Q: What does r2SCAN give for monoclinic K₃Rh(C₂O₄)₂Cl₂·4H₂O (C2/m)?
A: The stiffness matrix element C46 is 2.0 GPa.

Q: What does r2SCAN give for triclinic Sn₁₆Zn₁₅TcAs₂₄N₈ (P1)?
A: The shear modulus of elasticity is 38 GPa and the E is 97 GPa.

In experiments on Ni3TeO6 (R3), the optical gap is 2.6 eV (roughly, the onset of strong interband transitions, at 4.2 and 300 K, from optical transmittance, on a single crystal) and the band gap is 2.6 eV (single crystal, optical transmittance).
Q: What does HSE06 give for rhombohedral Ni₃TeO₆ (R3̄)?
A: The theoretical direct band gap is 3.79 eV and the theoretical fundamental gap including spin–orbit effects is 3.77 eV.

Q: What does r2SCAN give for tetragonal NiYP₂ (P4/nmm)?
A: The density of states at the Fermi level is 0.71 per eV per atom.

Task: estimate the HSE06 + spin-orbit coupling result for monoclinic Pd₄TiZrHfAs₄ (Pm).
Answer: thermopower S at room temperature (undoped, direction of third-highest electrical conductivity) -14 μV/K, thermopower S at 600 K (undoped, direction of third-highest electrical conductivity) -15 μV/K and thermopower S at 900 K (undoped, direction of third-highest electrical conductivity) -17 μV/K

Q: What does r2SCAN give for the La_Zr-Ti_Hf associate in ZrHfO₄ (Pc) (ordered alloy structure)?
A: The (0/-1) level relative to the valence band maximum is 0.27 eV, the (-1/-2) level relative to the valence band maximum is 3.47 eV and the (-2/-3) level relative to the valence band maximum is 4.42 eV.

Q: What does r²SCAN+rVV10 give for cubic NpLiCs₂Br₆ (Fm3̄m)?
A: The net magnetic moment μ is 0.40 μB per atom.

As measured, SnInAgSe4 (alloy, I-42d) has a thermal conductivity of 0.47 W/(m K) (295 K).
Task: estimate the r²SCAN+rVV10 result for tetragonal SnInAgSe₄ (I4̄) (evaluated at temperature T = 300 K).
Answer: lattice component of thermal conductivity (κl) 2.0 W m⁻¹ K⁻¹, monoisotopic lattice thermal conductivity 2.0 W m⁻¹ K⁻¹, κ_lat (grain size 100 nm) 1.2 W m⁻¹ K⁻¹, thermal diffusivity due to phonons 1.4 mm²/s, heat capacity at constant volume (Cv) 1.43 MJ/(m³ K) and heat-capacity-weighted anharmonic linewidth-to-frequency ratio in percent 1.8

Q: What does r²SCAN+U give for triclinic Mn₅SbP₆O₂₄ (P1)?
A: The bulk modulus B0 is 130 GPa.

Q: What does r²SCAN+rVV10 give for a tetragonal BaNb₄O₆(001)/tetragonal InGaAs₂(001) [zincblende (100)] junction?
A: The shortest nearest-neighbour distance across the interface is 1.91 Å and the interface dipole Δ is -3.12 eV.

Task: estimate the r2SCAN result for orthorhombic In₅Hf₃ (Cmmm).
Answer: density of states at the Fermi level 0.44 per eV per atom

Q: What does r²SCAN+rVV10 shifted to the HSE06 gap give for orthorhombic CBr₃F (Pnma)?
A: The index of refraction for a-polarized light (589 nm) is 1.69, the refractive index at 589 nm for light polarized along b is 1.88 and the index of refraction for c-polarized light (589 nm) is 1.84.